Simulation summary

* rock-salt NTi [Fm-3m, No. 225], -0.5% uniaxial strain along [001]: GFN1-xTB (tight binding) lowest zone-center optical phonon frequency (negative if imaginary) 278.7 cm-1
* monoclinic H2O2Pd [C2, No. 5]: r2SCAN meta-GGA E_form -0.81 eV per atom; vs expt.: H2O2Pd (phase not stated): formation enthalpy = -94.4 kcal/mol
* orthorhombic Cu2GeS3 [Cmc2_1, No. 36]: r2SCAN, of the electrons alone, at long wavelengths optical index n 3.197, Δn 0.212
* hexagonal C2TaW [P-6m2, No. 187]: DFT (PBEsol) calculated energy band gap 0.00 eV
* tetragonal C2HfMo [P-4m2, No. 115]: PET-MAD-S 1.6 (machine-learned potential) average volume per atom 14.2 Å³/atom
* PrReOsB2 [Fdd2]: r2SCAN meta-GGA crystal density 11.62 g/cm^3, density of states at the Fermi energy 0.498 per eV per atom
* RuTe2 [Pa-3]: r2SCAN meta-GGA E_form -0.39 eV per atom; vs expt.: formation enthalpy = -121.1 kJ/mol, or -0.4184 eV/atom (powder, 298.15 K, Knudsen effusion mass spectrometry at 860-1030 K)
* CsSn2Cl5 [I4/mcm]: DFT (PBE) crystal density 3.43 g/cm^3, E_compound − E_competing phases -7 meV atom⁻¹, atomization energy per atom 3.11 eV per atom
* rhombohedral Fe3O8Zn3 [R-3m, No. 166]: r2SCAN+U E_form -1.57 eV per atom
* rock-salt SrS [Fm-3m], at 8 GPa: r2SCAN meta-GGA average volume per atom 24.6 Å³/atom; vs expt.: SrS (Fm-3m) at ambient pressure: volume = 27.27 Å³/atom (diffraction)
* hexagonal Be3PtSi2Ti3 [P-62m, No. 189]: r2SCAN meta-GGA net magnetic moment μ 0.10 Bohr magnetons per atom
* cubic Cs6PtTe2 [Fm-3m, No. 225]: r2SCAN+rVV10 net magnetic moment μ 0.00 Bohr magnetons per atom
* anti-CdI2-type Ti2O [P-3m1]: r2SCAN meta-GGA electronic DOS in a window of about ±0.2 eV centered on the Fermi energy 0.327 states/eV per atom, mean Fermi velocity ⟨vF⟩ 4.141 10⁵ m/s, direction-averaged Drude plasma frequency 3.798 eV, in-plane Drude plasma frequency 3.193 eV, c-axis Drude plasma frequency 4.783 eV, bulk resistivity × MFP, directional mean 16.24 10⁻¹⁶ Ω m²
* tetragonal Al2MgTi [P4/mmm, No. 123]: DFT (PBEsol) crystal density 3.16 g/cm^3, density of states at the Fermi energy 0.36 per eV per atom
* monoclinic SSeW [Pm, No. 6], isolated sheet, 1 layer: PBE+D3(BJ) cleavage energy 0.60 J/m^2
* monoclinic F8GePd [C2, No. 5], gap: HSE06, wavelength: 589, thickness: 500: r2SCAN with independent particles and HSE06's gap, at long wavelengths static refractive index in the independent-particle approximation 1.72, independent-particle birefringence Δn in the long-wavelength limit 0.043